Computed values

CsOs2O6 (Fd-3m); optB88-vdW; longitudinal speed of sound: 5.77 km/s; transverse speed of sound: 3.34 km/s; Debye temperature: 449 K; vs measured: Debye temperature = 232 K (β-pyrochlore)
sphalerite (ZnS); r²SCAN+D4; longitudinal speed of sound: 5.54 km/s; transverse speed of sound: 2.93 km/s; Debye temperature: 358 K; vs measured: longitudinal speed of sound = 5.38 km/s (sphalerite, isotropic polycrystal average), transverse speed of sound = 2.776 km/s (295 K, Voigt-Reuss-Hill average of measured elastic constants), Debye temperature = 315 K (zincblende)